Simulation summary

| compound | space group | system | functional | result | expt. |
|---|---|---|---|---|---|
| monoclinic CuNi₃ | #12 | (001) surface plane, terminated by Ni over Ni and Ni | r2SCAN | vacuum work function 4.58 eV | - |
| monoclinic Na₂Ge₃P₃ | #12 | - | r2SCAN | mean on-site interatomic force constant (IFC) for Na 25 N/m; mean on-site interatomic force constant (IFC) for Ge 180 N/m; mean on-site interatomic force constant (IFC) for P 156 N/m | - |
| orthorhombic RbSr₄B₃O₉ | #40 | - | r2SCAN | C11 169 GPa; C12 47.8 GPa; C13 48.1 GPa; C22 124 GPa; C23 58.4 GPa; C33 165 GPa | - |
| t-lanthanum orthovanadate | - | - | HSE06 | calculated minimum direct band gap 4.61 eV; calculated E_g (with SOC) 4.58 eV | LaVO4 (monoclinic monazite, P21/c): band gap = 3.5 eV (powder) |